First-principles data

| Crystal | Space group | System | Functional | Poisson's ratio (Hill) | vL (polycrystal) [km/s] | Transverse sound velocity vt of the polycrystalline aggregate [km/s] | Debye characteristic temperature from elastic data [K] | observed |
|---|---|---|---|---|---|---|---|---|
| MgO | Fm-3m | +1.5% shear strain between [001] and [110] | GGA-PBEsol | 0.187 | 9.523 | 5.911 | 920.3 | MgO (periclase, Fm-3m): transverse speed of sound 6.05 km/s (298 K, isotropic aggregate (VRH)); unstrained MgO (Fm-3m): Poisson's ratio 0.18 (298 K), longitudinal speed of sound 9.771 km/s (polycrystal, 99.95% dense, 295 K, ultrasonic interferometry); unstrained MgO (periclase, Fm-3m): Debye temperature 946 K (single crystal) |